First-principles data

hybrid DFT (HSE06) predicts that YbBr₃ (space group C2/m) has a calculated band gap E_g of 2.48 eV.

r²SCAN+rVV10 gives hexagonal Pd₂Si (0001) on cubic Cs₂TeBr₆ (111) a shortest nearest-neighbour distance across the interface of 2.68 angstrom and an interfacial dipole energy of 0.53 eV.

a dielectric-dependent hybrid + SOC gives the KTaO₃/AgTa₀.₇₅Sb₀.₂₅O₃ heterojunction, pseudomorphic on AgTa₀.₇₅Sb₀.₂₅O₃(001) (remark: this method failed a lab check: barrier for electrons) a CBO (AgTa₀.₇₅Sb₀.₂₅O₃ relative to KTaO₃) of 0.289 eV.

revPBE+D3 gives orthorhombic LaGaO3 (space group Pnma) a calculated band gap E_g of 3.60 eV. Experiment gives it a band gap of 4.4 eV.